Simulation summary

Compound & Symmetry & Case & Method & Remark & Result & experiment \\
\hline
InGaS2 & R3m & - & r2SCAN+D3(BJ) & doubtful & softest optical mode frequency at q = 0 (negative if unstable) 21.57 1/cm & - \\
ZrTiSe$_{4}$ & No. 10 & - & HSE06+D3(BJ) & - & softest optical mode frequency at q = 0 (negative if unstable) 38.56 1/cm & - \\
InAl3Bi4 & Cm & - & DFT-PBEsol & - & softest optical mode frequency at q = 0 (negative if unstable) 24.05 1/cm & - \\
LiScNiSi & No. 216 & +1.2% biaxial strain in the (001) plane & BLYP & doubtful: the differences between the cells may be largely numerical noise or rounding & softest optical mode frequency at q = 0 (negative if unstable) 172.6 1/cm & - \\
NiB$_{4}$ & No. 166 & +2% biaxial strain in the (0001) plane & DFT-PBEsol & - & softest optical mode frequency at q = 0 (negative if unstable) 276.8 1/cm & - \\
HfCoNiSi$_{3}$ & No. 160 & +1% biaxial strain in the (0001) plane, other dimensions held & DFT-r2SCAN & - & softest optical mode frequency at q = 0 (negative if unstable) 108.5 1/cm & - \\
Ru2RhNi2Ga5 & R-3m & - & SevenNet-l3i5 (machine-learned potential) & - & softest optical mode frequency at q = 0 (negative if unstable) 54.60 1/cm & - \\
SrLu2S2H4 & I4/mmm & - & DFT-r2SCAN & - & softest optical mode frequency at q = 0 (negative if unstable) 71.24 1/cm & - \\
VRuAs & No. 216 & - & DFT-r2SCAN & - & softest optical mode frequency at q = 0 (negative if unstable) 216.8 1/cm; average ε$_{∞}$ 25.44; κ$_{l}$,avg (300 K) 30.72 W m⁻¹ K⁻¹; orientation-averaged phonon thermal conductivity at 300 K for isotopically pure material 31.82 W m⁻¹ K⁻¹; orientationally averaged refractive index in the long-wavelength limit 5.044; birefringence Δn (n$_{e}$ − n$_{o}$) 0.000 & - \\
VRu$_{2}$ & No. 71 & -0.8% biaxial strain in the (100) plane & DFT-r2SCAN & - & softest optical mode frequency at q = 0 (negative if unstable) 84.56 1/cm & - \\
Sn$_{3}$Ge$_{5}$ & No. 8 & - & DFT-PBEsol & - & softest optical mode frequency at q = 0 (negative if unstable) 36.17 1/cm & - \\
GaAl$_{2}$P$_{3}$ & No. 119 & +1% biaxial strain in the (001) plane & DFT-r2SCAN & - & softest optical mode frequency at q = 0 (negative if unstable) 113.5 1/cm; κ$_{l}$,avg (300 K) 45.19 W m⁻¹ K⁻¹; κ$_{ph}$(300 K) perpendicular to the c axis 51.70 W m⁻¹ K⁻¹; orientation-averaged phonon thermal conductivity at 300 K for isotopically pure material 46.28 W m⁻¹ K⁻¹ & - \\
BaYBS$_{4}$ & No. 12 & - & DFT-PBEsol & - & softest optical mode frequency at q = 0 (negative if unstable) -37.54 1/cm; average ε$_{∞}$ 6.104; orientationally averaged refractive index in the long-wavelength limit 2.471 & - \\
Mg$_{3}$Cu$_{2}$Sn & No. 123 & - & DFT-r2SCAN & - & softest optical mode frequency at q = 0 (negative if unstable) 53.31 1/cm & - \\
Ruddlesden-Popper Sr$_{2}$TiO$_{4}$ & No. 139 & +4.5% shear strain between [100] and [001] & DFT-r2SCAN & - & softest optical mode frequency at q = 0 (negative if unstable) 116.5 1/cm; average ε$_{∞}$ 4.558; orientationally averaged refractive index in the long-wavelength limit 2.135 & unstrained Sr2TiO4 (I4/mmm): electronic permittivity 4.5 (powder, infrared reflectivity fit) \\
Au$_{3}$CuAg$_{2}$ & No. 12 & -1.5% uniaxial strain along [010] & DFT-PBEsol & - & softest optical mode frequency at q = 0 (negative if unstable) 67.99 1/cm & - \\